Calculated properties

KHf2SbS6 (P-31m) by r2SCAN+rVV10 => elastic shear modulus 18 GPa, Young's modulus 44 GPa
RuOs2B6 (Pmmn) by DFT-r2SCAN => elastic shear modulus 184 GPa, Young's modulus 462 GPa
rhombohedral Cr3GaSe8Ti (R3m) by DFT-r2SCAN => elastic shear modulus 32.4 GPa, Young's modulus 81.7 GPa, Poisson ratio 0.26, volumetric mass density 5.29 g/cm^3, bulk modulus B 57.1 GPa, A_U 0.27
red HgI2 by r2SCAN+rVV10 => elastic shear modulus 5.4 GPa, Young's modulus 14.5 GPa, Poisson ratio 0.34, volumetric mass density 6.25 g/cm^3, bulk modulus B 14.7 GPa, A_U 1.9 [experimental value: shear modulus 5.85 GPa (tetragonal, 293 K, Hill average of single-crystal elastic constants, ultrasonic pulse), Poisson's ratio 0.328 (tetragonal, 293 K, Hill average from single-crystal constants, ultrasonic pulse), density 6.4 g/cm³ (α, tetragonal), bulk modulus 14.83 GPa (tetragonal, 293 K, isothermal, Hill average of single-crystal elastic constants, ultrasonic pulse)]
tetragonal Hf2NScZn (P4/mmm) by DFT-r2SCAN => elastic shear modulus 98.5 GPa, Young's modulus 242 GPa, Poisson ratio 0.23, volumetric mass density 9.62 g/cm^3, bulk modulus B 146 GPa, A_U 0.15
triclinic Au4GaSb (P-1) by DFT-r2SCAN => elastic shear modulus 12.5 GPa, Young's modulus 35.8 GPa, Poisson ratio 0.43, volumetric mass density 13.7 g/cm^3, bulk modulus B 78.6 GPa, A_U 6.6
tetragonal Al2FeO4 (I41/amd) by r2SCAN+U => elastic shear modulus 86.1 GPa, Young's modulus 227 GPa, Poisson ratio 0.32, volumetric mass density 4.26 g/cm^3, bulk modulus B 206 GPa, A_U 1.1 [experimental value: Al2FeO4 (cubic, Fd-3m): density 4.35 g/cm³ (theoretical density); Al2FeO4 (hercynite, spinel, Fd-3m): shear modulus 84.5 GPa (single crystal, 298 K); Al2FeO4 (normal spinel, Fd-3m): bulk modulus 193.9 GPa (literature compression study); Al2FeO4 (spinel, Fd-3m): Poisson's ratio 0.324 (298 K, Hill average from single-crystal constants, ultrasonic pulse)]
Sr2PtSi3 (Fmmm) by DFT-r2SCAN => elastic shear modulus 49.4 GPa, Young's modulus 121 GPa, Poisson ratio 0.23, volumetric mass density 5.45 g/cm^3, bulk modulus B 70.9 GPa, A_U 0.52
tetragonal La2Sb (I4/mmm) by r2SCAN+rVV10 => elastic shear modulus 31 GPa, Young's modulus 78 GPa
monoclinic C5HfZr5 (Cm) by DFT-r2SCAN => elastic shear modulus 151 GPa, Young's modulus 359 GPa
BaRhIn (P21/c) by DFT-r2SCAN => elastic shear modulus 12.4 GPa, Young's modulus 33.1 GPa, Poisson ratio 0.33, volumetric mass density 6.67 g/cm^3, bulk modulus B 31.1 GPa, A_U 1.4
tetragonal Fe2Si2Sm (I4/mmm) by DFT-PBEsol => elastic shear modulus 87 GPa, Young's modulus 218 GPa
tetragonal Ag4Cu3 (I4/mmm) by DFT-r2SCAN => elastic shear modulus 33.0 GPa, Young's modulus 90.7 GPa, Poisson ratio 0.37, volumetric mass density 9.98 g/cm^3, bulk modulus B 120 GPa, A_U 2.5
tetragonal PdPt2 (I4/mmm) by DFT-r2SCAN => elastic shear modulus 60.3 GPa, Young's modulus 167 GPa, Poisson ratio 0.38, volumetric mass density 18.1 g/cm^3, bulk modulus B 232 GPa, A_U 0.54
orthorhombic Ga2Sr3Zn3 (Cmcm) by DFT-r2SCAN => elastic shear modulus 24.2 GPa, Young's modulus 59.1 GPa, Poisson ratio 0.22, volumetric mass density 4.89 g/cm^3, bulk modulus B 34.6 GPa, A_U 0.24
monoclinic HfN5NbZn3 (P21) by DFT-r2SCAN => elastic shear modulus 56 GPa, Young's modulus 149 GPa
HoPtSn (P-62m) by DFT-r2SCAN => elastic shear modulus 60.8 GPa, Young's modulus 157 GPa, Poisson ratio 0.29, volumetric mass density 12.4 g/cm^3, bulk modulus B 123 GPa, A_U 0.16
tetragonal Co3Ga16Y4 (P4/mmm) by DFT-r2SCAN => elastic shear modulus 65.5 GPa, Young's modulus 160 GPa, Poisson ratio 0.22, volumetric mass density 6.95 g/cm^3, bulk modulus B 96.7 GPa, A_U 0.12
LaMg2Rh (Cmcm) by DFT-r2SCAN => elastic shear modulus 21.0 GPa, Young's modulus 55.5 GPa, Poisson ratio 0.32, volumetric mass density 5.21 g/cm^3, bulk modulus B 52.2 GPa, A_U 2.5
monoclinic O19Os4Sr7 (C2/m) by DFT-r2SCAN => elastic shear modulus 53.8 GPa, Young's modulus 139 GPa, Poisson ratio 0.30, volumetric mass density 7.14 g/cm^3, bulk modulus B 113 GPa
rhombohedral AgSbSn2 (R-3m) by r2SCAN+rVV10 => elastic shear modulus 19.4 GPa, Young's modulus 52.7 GPa, Poisson ratio 0.36, volumetric mass density 7.54 g/cm^3, bulk modulus B 60.8 GPa, A_U 6.4
tetragonal As2BaFeRu (I-4m2) by DFT-r2SCAN => elastic shear modulus 33.8 GPa, Young's modulus 88.1 GPa, Poisson ratio 0.30, volumetric mass density 6.97 g/cm^3, bulk modulus B 74.6 GPa, A_U 0.52
orthorhombic Au4InSn5 (Immm) by DFT-r2SCAN => elastic shear modulus 15.3 GPa, Young's modulus 42.5 GPa, Poisson ratio 0.39, volumetric mass density 9.72 g/cm^3, bulk modulus B 65.3 GPa, A_U 1.1
Co2Pd3Be4 (I4/mmm) by DFT-r2SCAN => elastic shear modulus 91 GPa, Young's modulus 234 GPa
Co2Ni3 (R-3m) by DFT-r2SCAN => elastic shear modulus 104 GPa, Young's modulus 269 GPa, Poisson ratio 0.30, volumetric mass density 9.22 g/cm^3, bulk modulus B 222 GPa, A_U 1.3 [experimental value: Co0.4Ni0.6 (alloy, Fm-3m): Young's modulus 199.07 GPa (film, electrodeposited), density 9 g/cm³ (film, electrodeposited)]
triclinic CaCu6La4S10 (P-1) by DFT-r2SCAN => elastic shear modulus 39.1 GPa, Young's modulus 100 GPa, Poisson ratio 0.28, volumetric mass density 5.16 g/cm^3, bulk modulus B 75.5 GPa, A_U 0.27
YMgInS4 (Imma) by DFT-r2SCAN => elastic shear modulus 27.2 GPa, Young's modulus 72.4 GPa, Poisson ratio 0.33, volumetric mass density 3.61 g/cm^3, bulk modulus B 70.7 GPa, A_U 0.67
orthorhombic BeSe2Zn (Pca21) by DFT-r2SCAN => elastic shear modulus 40 GPa, Young's modulus 102 GPa
CsPr2Ag3Te5 (Cmcm) by r2SCAN+rVV10 => elastic shear modulus 19 GPa, Young's modulus 48 GPa
orthorhombic GeSnY2Zn (Pmmn) by DFT-r2SCAN => elastic shear modulus 42.0 GPa, Young's modulus 105 GPa, Poisson ratio 0.25, volumetric mass density 5.92 g/cm^3, bulk modulus B 70.3 GPa, A_U 0.15
monoclinic InPd2Sr2 (C2/c) by DFT-r2SCAN => elastic shear modulus 23.6 GPa, Young's modulus 61.8 GPa, Poisson ratio 0.31, volumetric mass density 6.50 g/cm^3, bulk modulus B 54.5 GPa, A_U 0.24
tetragonal Ag5Au4 (I4/mmm) by DFT-r2SCAN => elastic shear modulus 27.6 GPa, Young's modulus 77.1 GPa, Poisson ratio 0.40, volumetric mass density 14.1 g/cm^3, bulk modulus B 125 GPa, A_U 1.1